Computed values

HSE06+D3(BJ) run on Bi2OS2 (P4/nmm), at 2 GPa finished: computed band gap = 1.28 eV; vs observed: Bi2OS2 (P4/nmm): optical gap 0.99 eV (from a Tauc plot that assumes a direct transition, at an unstated temperature, by diffuse reflectance, on a powder)
HSE06 run on Na5CmO4 (Immm) finished: computed band gap = 2.64 eV
HSE06 run on KNa2BO3 (Pmmn) finished: computed band gap = 4.68 eV
LDA run on YTi2Rh3 (P4/mmm) finished: computed band gap = 0.00 eV
optB88-vdW run on Sc2Y (I4/mmm) finished: computed band gap = 0.00 eV
r²SCAN+rVV10 run on RaLaCuS3 (Cmcm) finished: computed band gap = 1.63 eV
HSE06 run on CaB2C2 (Pnnm) finished: computed band gap = 0.84 eV
r²SCANh run on Li2CdGeS4 (Pmn21), on the r2SCAN structure finished: computed band gap = 3.46 eV; vs observed: band gap 3.15 eV